Simulation summary

[Boltzmann equation in r²SCAN+U, with Mo's mass set to 27] MoBO3 (R-3c), temperature: 300, mass of: Mo, mass: 27.0 (remark: without scattering by spins): κ_lat,b(300 K) from r²SCAN+U BTE calculations with the mass of one atomic species changed = 48.91 W m⁻¹ K⁻¹, phonon thermal conductivity in the c direction at 300 K from the BTE with r2SCAN+U force constants and an artificial mass for one element = 51.64 W m⁻¹ K⁻¹
[DFT (r2SCAN)] MgAuGa (P4/nmm): ratio of the two largest principal plasma energies (smaller/larger) = 1, solar absorptance αs (flat surface) = 26 %, visible light transmittance of a film 10 nm thick = 31 %, plasmonic quality factor −ε1/ε2 at 300 nm = 1.10, optical reflectance for 300 nm light = 64 %, absolute reflectance anisotropy between polarizations at 300 nm = 3 points
[DFT-PBEsol] orthorhombic ordered Ga0.625Al0.375P (Amm2, No. 38), -1% uniaxial deformation along [001]: energy relative to the unstrained structure = 0.609 meV atom⁻¹, uniaxial stress (+ tensile, − compressive) = -0.898 GPa
[DFT (r2SCAN)] tetragonal Co4NiIr4 (I4/mmm, No. 139): density of states at the Fermi level = 0.99 per eV per atom
[DFT (r2SCAN)] zinc-blende aluminum arsenide: mean atomic volume = 22.9 Å3/atom; vs measured: volume = 22.67 Å³/atom (diffraction)
[r²SCAN+rVV10] BiCu4O4 (P1): maximum magnetic moment on an individual atom = 0.59 μ_B, magnetization = 0.00 T, spin polarization ratio at the Fermi energy (absolute value) = 0.00 %, lowest energy among non-FM spin configurations, referenced to FM = -51 meV per magnetic atom
[DFT (r2SCAN)] triclinic Sr3Fe3N5 (P-1, No. 2): largest on-site spin moment (sphere-integrated) = 3.04 μ_B
[HISS] tetragonal LaPdMnGe2 (I-4m2, No. 119): calculated band-gap energy = 0.00 eV
[r²SCAN+rVV10 with HSE06 band edges] Ni(001) deposited on β-gallia-structured Ga2O3(010): electron injection barrier = 1.11 eV; vs measured: Ni on Ga2O3 (β): Schottky barrier for electrons = 1.3 eV (Si-doped layer, ideality factor 1.07, J-V)
[DFT (r2SCAN)] orthorhombic SrPdCuAl5 (Imm2, No. 44): plasma energy = 5.20 eV, vF,rms = 8.70 ×10⁵ m/s, ρ0 × λ = 16.5 ×10⁻¹⁶ Ω m², lowest plasma frequency ωp = 4.79 eV, ωp,max = 5.89 eV, ρλ along the most favorable axis = 13.3 ×10⁻¹⁶ Ω m²
[DFT (r2SCAN)] orthorhombic YNiGaAl3 (Cmcm, No. 63): average atomic basin volume of yttrium from Bader analysis = 15.7 Å³, average atomic basin volume of nickel from Bader analysis = 24.8 Å³, average atomic basin volume of gallium from Bader analysis = 20.8 Å³, average atomic basin volume of aluminum from Bader analysis = 13.5 Å³
[r²SCAN+U shifted to the HSE06 gap] MnVSbO6 (Pbcn): static index of refraction (electronic only) = 2.31, high-frequency dielectric constant = 5.34, index of refraction at 589 nm = 2.51, optical birefringence (λ → ∞) = 0.220, Δn at 589 nm = 0.361, photon energy at which the direct absorption coefficient reaches 1 μm⁻¹ = 2.57 eV
[DFT (r2SCAN)] Ca2IrGa3 (R-3m): average interband contribution to Im(ε) in the 800–2500 nm range = 32
[DFT-PBEsol] triclinic Ti2V9Se16 (P-1, No. 2): bulk modulus B = 75 GPa
[DFT (r2SCAN)] SiC (Pbca), (610) surface: surface energy per unit area = 2.53 J m⁻²; vs measured: SiC (phase not stated): mean surface energy = 2.8 J/m² (ceramic)
[DFT (r2SCAN)] amorphous Co40Fe40Y20 (remark: a learned potential made the glass; this method failed its lab check): lattice thermal conductivity at 300 K = 0.64 W m⁻¹ K⁻¹